DFT results

## moganite (silica)
DFT (PBEsol) results
cell parameter a: 13.90 Å
unit cell dimension b: 4.928 Å
unit cell dimension c: 8.795 Å
calculated density: 2.552 g/cc
mean distance to the closest neighbouring atom: 1.620 Å
cell angle beta (conventional cell): 128.9 °
measured: SiO2 (phase not stated): density 2.66 g/cm³ (298 K)

## AlCo2Fe (P4/mmm, #123)
r2SCAN meta-GGA results
local magnetic moment on Co: 1.30 μ_B
local magnetic moment on Fe: 2.97 μ_B
local magnetic moment on Al: -0.10 μ_B
measured: CoFe0.5Al0.5 (Pm-3m): ordered moment 1.28 μB (film, 10 nm, for Co, 300 K, XMCD sum rules), ordered moment 2.68 μB (film, 10 nm, for Fe, 300 K, XMCD sum rules)

## santite (KB5O6(OH)4·2H2O), hole carriers
r2SCAN with spin–orbit coupling results
remark: The holes are so heavy that they may hop rather than move in bands, which the calculation assumes
S (900 K, doping 1e+18 cm⁻³): 791 μV K⁻¹
S (900 K, doping 1e+19 cm⁻³): 592 μV K⁻¹
S (900 K, doping 1e+20 cm⁻³): 394 μV K⁻¹
S (900 K, doping 1e+21 cm⁻³): 194 μV K⁻¹

## 3C-silicon carbide (F-43m, #216), O-H pair (O_C–H_i)
r2SCAN meta-GGA results
association energy (> 0 is attractive) for O_C²⁺ + H_i⁺ → (O_C-H_i)³⁺: -0.80 eV
association energy (> 0 is attractive) for O_C²⁺ + H_i⁻ → (O_C-H_i)⁺: 1.81 eV

## chalcopyrite silver gallium sulfide, S self-interstitial (S_i)
r2SCAN with HSE06 band edges results
luminescence band width at 300 K for capture of an electron by the defect with charge +1: 0.26 eV

## Cu2O10P2U (C2/m, #12)
r2SCAN+U results
Curie-Weiss temperature θCW: -25 K

## Co2Ni2Ru3 (C2/m, #12)
PBEsol+DMFT results
long-time d-shell moment in the paramagnet (maximum over sites): 0.562 μ_B
highest instantaneous on-site magnetic moment of the d electrons: 1.592 μ_B
quasiparticle mass enhancement: 1.640

## sodium chlorate (P213, #198)
r2SCAN meta-GGA results
sodium electric field gradient (Vzz): -0.34 ×10²¹ V/m²
electric field gradient asymmetry η at the sodium nucleus: 0.00
Na quadrupolar coupling magnitude: 0.861 MHz
highest-frequency Na NQR line: 0.430 MHz
chlorine electric field gradient (Vzz): -29.6 ×10²¹ V/m²
electric field gradient asymmetry η at the chlorine nucleus: 0.00